formula & symmetry & case & method & V/N [Å³ per atom] & measured \\
\hline
Zr$_{9}$O$_{2}$N$_{4}$ & #12 & - & r²SCAN & 14 & - \\
Rh3TbB2 & P6/mmm, #191 & - & r²SCAN & 13 & - \\
hcp yttrium & #194 & - & GGA-PBEsol & 31 & volume = 33.18 Å³/atom (diffraction) \\
WFeSi & #216 & - & r²SCAN & 14 & - \\
Ba6Rh2Au & C2/m & - & r²SCAN & 44 & - \\
Co$_{2}$MnGe & #225 & - & MS2 & 11 & - \\
Y$_{4}$Pt$_{3}$Ga & #25 & +2% (001) biaxial strain & r²SCAN & 23 & - \\
Ta$_{2}$Nb$_{5}$ & #139 & - & r2SCAN+D3(BJ)-ATM & 18 & - \\
RhSn4 & P3121 & - & r²SCAN & 23 & - \\
SrPd$_{2}$GeAs & #107 & - & r²SCAN & 20 & - \\
Pb$_{4}$Sn$_{3}$S$_{6}$Se & #8 & -2% [010] uniaxial strain & PET-OMAD-S (machine-learned potential) & 25 & - \\
Ta$_{2}$ZrTiSi$_{2}$ & #12 & - & HSE & 17 & - \\
ScTaB$_{4}$ & #191 & - & r²SCAN & 9 & - \\
La$_{12}$Co$_{6}$Ni & #204 & - & r²SCAN & 27 & - \\
BaAg$_{2}$TiF$_{8}$ & #10 & at 2 GPa & GGA-PBEsol & 15 & - \\
InGa$_{2}$AlP$_{4}$ & #111 & - & GGA-PBEsol & 21 & - \\